| compound | symmetry | case | functional | remark | V/N [Å^3/atom] | experiment |
|---|---|---|---|---|---|---|
| ordered Zr0.75Ti0.25O2 | Cm, monoclinic | - | SevenNet-l3i5 (machine-learned potential) | - | 14.6 | - |
| SrInAlO4 | Pnma | - | r2SCAN | - | 13.2 | - |
| Mn3SbTe3 | P63/m | - | r2SCAN+rVV10 | - | 26.9 | - |
| Y-Ru-Pd-Ga compound YRuPd2Ga4 | R-3m, rhombohedral | - | r2SCAN | - | 16.7 | - |
| lithium manganese nickel germanide LiMnNiGe | F-43m, cubic | - | r2SCAN | - | 12.3 | - |
| Nb3As2Te2 | R3m, rhombohedral | - | optB86b-vdW | - | 21.2 | - |
| BaAg2Br8 | I422 | +1% uniaxial strain along [110] | r2SCAN | doubtful: it relaxed to a cell whose proportions differ from the given one's by over 8% | 34.0 | - |
| SbGaSeTe2 | R3m, rhombohedral | at 2 GPa | r2SCAN+D3(BJ) | - | 26.6 | - |
| Hf-Nb-Mn compound HfNb2Mn3 | P4/mmm, tetragonal | - | PBEsol | - | 14.3 | - |
| scandium zirconium antimonide ScZrSb | I4/mmm, tetragonal | - | r2SCAN | - | 23.1 | - |
| C5H6N2O5 | P-1 | at 1 GPa | rVV10 | - | 8.6 | C5H6N2O5 (P-1) at ambient pressure: volume 9.51 Å³/atom (298 K, diffraction) |
| K5H4Br | R-3m | - | r2SCAN+rVV10 | - | 24.9 | - |
| ordered Cd0.75Hg0.25Se | Amm2, orthorhombic | - | MS2 | - | 28.9 | - |
| Ni-Cu compound Ni3Cu7 | C2/m, monoclinic | - | r2SCAN+rVV10 | - | 10.9 | - |
| Ca2AcUO6 | R3 | - | r2SCAN+U | - | 16.0 | - |
| W4AlGe | I422 | - | SCAN+rVV10 | - | 14.9 | - |